{"formula": "orthorhombic LaScO3", "sg": "Pnma", "xc": "G0W0 from r2SCAN", "theoretical G₀W₀ quasiparticle band gap [eV]": 7.00, "experiment": "band gap 6.0 eV (onset of optical conductivity)"}
{"formula": "CsYAl2Sb2Te2", "sg": "P-3m1", "xc": "G0W0 from r2SCAN", "theoretical G₀W₀ quasiparticle band gap [eV]": 1.60}
{"formula": "beta-Sr2SiO4", "sg": "P21/c", "xc": "G0W0 from r2SCAN", "theoretical G₀W₀ quasiparticle band gap [eV]": 7.59}
{"formula": "Mg2Cd3TeS4", "sg": "I-4m2", "xc": "G0W0 from r2SCAN", "theoretical G₀W₀ quasiparticle band gap [eV]": 2.23}